Computed values

Q: What does r2SCAN0 give for Fe5 O12 Y3 (space group Ia-3d, cubic)?
A: The calculated band gap is 4.54 eV.
Measurements on Fe5 O12 Y3 (Ia-3d) find a band gap of 3.0 eV.

Task: estimate the HSE result for Pa5NpN6 (space group C2/m).
Answer: calculated band gap 0.00 eV

Task: estimate the r²SCAN result for Ge1 Pt2 Si1 (space group P21/c, monoclinic).
Answer: calculated band gap 0.00 eV

Task: estimate the HSE result for B2 C1 Pu1 (space group R-3m, rhombohedral).
Answer: calculated band gap 0.00 eV
In the lab, it shows a band gap of 0 eV (a metal, no gap).

Q: What does HSE give for Al1 Y2 Zn1 (space group P4/mmm, tetragonal)?
A: The calculated band gap is 0.00 eV.

Task: estimate the HISS result for Cu3 In1 (space group Pmmn, orthorhombic).
Answer: calculated band gap 0.00 eV

Task: estimate the HSE result for Ag2 O3 Te1 (space group P21/c, monoclinic).
Answer: calculated band gap 3.28 eV

Task: estimate the HSE result for diamond cubic Si.
Answer: calculated band gap 1.14 eV
When Si (Fd-3m) is measured, the band gap is 1.1 eV (diamond cubic).

Q: What does HSE give for Ba3 Br1 Ga1 S4 (space group Pnma, orthorhombic)?
A: The calculated band gap is 4.07 eV.

Q: What does TASK give for Ag1 C1 N1 O1 (space group P21/m, monoclinic) (+1% (001) biaxial strain)?
A: The calculated band gap is 4.26 eV.

Task: estimate the HSE result for Ag1 Al1 S4 Si1 (space group I-4, tetragonal).
Answer: calculated band gap 3.67 eV

Q: What does HSE give for Fe3Co3Pt2 (space group Fmmm) (remark: doubtful: it relaxed to a cell whose proportions differ from the given one's by over 8%)?
A: The calculated band gap is 0.00 eV.

Q: What does HSE give for Ca1 O6 Pa1 Sr2 (space group P21/c, monoclinic)?
A: The calculated band gap is 0.25 eV.

Task: estimate the HSE result for WNiRh6 (space group C2/m).
Answer: calculated band gap 0.00 eV

Q: What does GGA-PBEsol give for TaWRu3 (space group Cmcm)?
A: The calculated band gap is 0.00 eV.

Q: What does r²SCAN give for Fe3Pb (space group P63/mmc)?
A: The calculated band gap is 0.00 eV.

Task: estimate the GGA-PBEsol result for At2 H4 Li3 Na3 (space group C222, orthorhombic).
Answer: calculated band gap 2.86 eV

Q: What does MS-B86bl give for Ge1 Mn2 Pd4 Si1 (space group Amm2, orthorhombic) (NM calculation)?
A: The calculated band gap is 0.00 eV.

Task: estimate the AM05 result for Pt2 Sr1 Y1 Zn1 (space group F222, orthorhombic).
Answer: calculated band gap 0.00 eV

Task: estimate the HSE result for F6 Li2 Pd1 (space group P42/mnm, tetragonal).
Answer: calculated band gap 4.28 eV

Q: What does HSE give for Cs12 O7 Pa1 (space group R-3, rhombohedral)?
A: The calculated band gap is 0.00 eV.

Task: estimate the HSE result for Sc(NO3)3·5H2O (space group P-1, triclinic).
Answer: calculated band gap 5.36 eV

Q: What does r²SCAN give for Cd2(BO3)(OH)·H2O (space group P1, triclinic)?
A: The calculated band gap is 2.39 eV.

Q: What does r2SCAN+D3(BJ)-ATM give for Na2HfF6 (space group P-62m)?
A: The calculated band gap is 8.35 eV.

Task: estimate the HSE result for Zr2TaMoC4 (space group R3m).
Answer: calculated band gap 0.00 eV

Task: estimate the r²SCAN result for In1 K1 O6 Si2 (space group C2/c, monoclinic).
Answer: calculated band gap 4.37 eV

Task: estimate the r2SCAN+rVV10 result for Br1 Mg1 O2 Sb1 (space group P21/m, monoclinic).
Answer: calculated band gap 3.15 eV

Task: estimate the HSE result for K4 O8 P2 Pd1 (space group C2/m, monoclinic).
Answer: calculated band gap 4.05 eV

Q: What does WC give for Li4 S1 Se3 (space group P3m1, trigonal)?
A: The calculated band gap is 0.26 eV.

Task: estimate the HISS result for Sr4Ag3Ga (space group Pmm2) (on the lattice of Sr4Zn3Ga).
Answer: calculated band gap 0.00 eV

Task: estimate the HSE result for Dy3 N1 O1 S2 (space group C2/m, monoclinic) (remark: 4f levels left out).
Answer: calculated band gap 3.18 eV

Task: estimate the r2SCAN+rVV10 result for C10H8CaO11Zn (space group P2/c, monoclinic).
Answer: calculated band gap 3.05 eV